Computed values

formula & space group & system & measured & theory & remark & result \\
\hline
PrSmO2Cl2 & P4mm & - & - & r²SCAN shifted to the HSE06 gap & - & refractive index at 589 nm (across c) 2.03; refractive index at 589 nm (along c) 1.99 \\
AgScPaS4 & Imma & - & - & r²SCAN shifted to the HSE06 gap & - & refractive index at 589 nm (along a) 2.31; refractive index at 589 nm (along b) 2.56; refractive index at 589 nm (along c) 2.60 \\
VNi6Ge & P4/mmm & - & - & r²SCAN & - & width of hyperbolic range 0.00 eV; mean interband ε2 from 800 to 2500 nm 62 \\
LaRh2In & P4/mmm & - & - & r²SCAN & - & unscreened plasma energy of free electrons 3.05 eV; least unscreened plasma energy over polarisations 2.98 eV; lowest plasmon 12.26 eV; plasmonic quality −ε1/ε2 at 633 nm 0.10; sunlight absorbed by an opaque piece 44 %; daylight through a 10 nm film 29 % \\
Sr2Cu2ZnO2Se2 & I4/mmm & - & - & r²SCAN + spin-orbit coupling & The undoped crystal's own electrons and holes change the coefficient by 10 μV/K or more up to 10¹⁸ per cm³ at 900 K, and the second set's often at heavier doping and lower temperature too. Those values hang on the gap, and on giving electrons and holes the same relaxation time. r2SCAN usually makes a gap too narrow. HSE06 gives these bands a gap of 1.86 eV & undoped Seebeck coefficient with scattering by density of states (600 K) -911 μV/K; undoped Seebeck coefficient with scattering by density of states (900 K) -601 μV/K \\
Tl3AsSe3 & R3m & - & - & r²SCANh & - & bulk modulus 18 GPa \\
monoclinic LaNbO4 & - & +1% biaxial strain in the (010) plane & unstrained LaNbO4 (C2/c): refractive index 2.087 (at 589 nm, least principal value) & GGA-PBEsol & - & lowest optical phonon at the zone centre (negative if imaginary) 109.9 cm⁻¹; mean electronic relative permittivity 4.906; long-wavelength refractive index (mean over directions) 2.215 \\
AuO & C2/m & - & - & r²SCAN+rVV10 & - & energy above hull 63 meV/atom; cohesive energy 3.41 eV/atom; density 11.86 g/cm³; formation energy with spin-orbit coupling -0.094 eV/atom \\
HgCdO2 & C2/m & - & - & r²SCAN+rVV10 & - & computed least direct gap 1.07 eV \\
rhombohedral Bi & R-3m & - & C33 38.1 GPa (single crystal, 300 K), C44 11.2 GPa (trigonal, single crystal, 298 K, adiabatic), C66 19.4 GPa (single crystal, 301 K) & r²SCAN+D3 & - & elastic constant C33 32.7 GPa; elastic constant C44 15.8 GPa; elastic constant C66 27.4 GPa \\
Y2SiO5(20-1) on top of Lu2SiO5(20-1) & - & - & - & r²SCAN+rVV10 with HSE06 band edges & - & valence offset (film less substrate) -0.117 eV; conduction offset (film less substrate) -0.0738 eV \\
In2Se2S & C2/m & Se_In, site 4i at 0.12 0 0.44 & - & r²SCAN+rVV10 with HSE06 band edges & The perfect crystal gains by a distortion that a defect or a carrier set off in another calculation, so it is probably unstable at 0 K, and these numbers are for the undistorted form & transition level above valence band (+1/0) 0.98 eV; transition level below conduction band (+1/0) 1.01 eV; transition level above valence band (0/-1) 1.17 eV; transition level below conduction band (0/-1) 0.82 eV \\
BaLu2O4 & Fd-3m & - & - & r²SCAN & - & mean electron effective mass 0.42 electron masses \\
B1 InAs & - & at 1 GPa & InAs (F-43m) at ambient pressure: shear modulus 30.5 GPa (isotropic average), Young's modulus 74 GPa & vdW-DF-C09 & - & density of states within about 0.2 eV of the Fermi level 0.585 states/eV per atom; mean Fermi velocity 8.210 10⁵ m/s; shear modulus (Hill average) 29.53 GPa; Young's modulus (Hill average) 77.95 GPa; elastic constant C11 153.7 GPa; elastic constant C12 31.43 GPa \\
tetragonal InTe & - & -1.6% biaxial strain in the (100) plane & - & PET-OMat-S (machine-learned potential) & - & energy relative to the unstrained cell 2.020 meV/atom; mean in-plane stress, positive in tension -0.644 GPa \\
Mg23RuMo8O48 & R3 & - & - & HSE & - & computed band gap 2.52 eV \\